First-principles data

Q: What does r²SCAN, of the electrons alone, at long wavelengths give for scheelite-type lead tungstate [I4₁/a]?
A: The refractive index anisotropy (Δn) is 0.062 and the refractive index is 2.138.
Experimentally, it has a size of the birefringence of 0.08 (stolzite, at 589 nm) and a refractive index of 2.3 (single crystal).

Task: estimate the r²SCAN, of the electrons alone, at long wavelengths result for tetragonal RbInTe₂ [I4/mcm].
Answer: refractive index anisotropy (Δn) 0.430 and refractive index 2.536

Task: estimate the HSE06, on the structure from r²SCAN+U, of the electrons alone, at long wavelengths result for Mg2MnTiO5 [Ima2].
Answer: refractive index anisotropy (Δn) 0.087 and refractive index 1.948

Task: estimate the r²SCAN, of the electrons alone, at long wavelengths result for AlO(OH) [Cmc21].
Answer: refractive index anisotropy (Δn) 0.023 and refractive index 1.652
Experimentally, it has a refractive index of 1.646 (at 589 nm, least principal value, optical mineralogy). Experimentally, AlO(OH) (diaspore, Pnma) has a size of the birefringence of 0.048 (single crystal, at 589 nm).

Q: What does HSE06+D3, of the electrons alone, at long wavelengths give for rhombohedral Sb₂TeSe₂ [R3̄m]?
A: The refractive index anisotropy (Δn) is 1.219 and the refractive index is 5.640.

Q: What does HSE06, of the electrons alone, at long wavelengths give for calcite-type lutetium borate?
A: The refractive index anisotropy (Δn) is 0.075 and the refractive index is 1.761.

Q: What does r²SCAN, of the electrons alone, at long wavelengths give for Li4Al2Ti5Nb4O25 [P1]?
A: The refractive index anisotropy (Δn) is 0.105 and the refractive index is 2.165.

Q: What does r²SCANh, of the electrons alone, at long wavelengths give for trigonal Ca₄Ta₂O₉ [P3̄c1]?
A: The refractive index anisotropy (Δn) is 0.030 and the refractive index is 1.871.

Task: estimate the HSE06, of the electrons alone, at long wavelengths result for orthorhombic Ba₂WO₅ [Pnma].
Answer: refractive index anisotropy (Δn) 0.078 and refractive index 1.985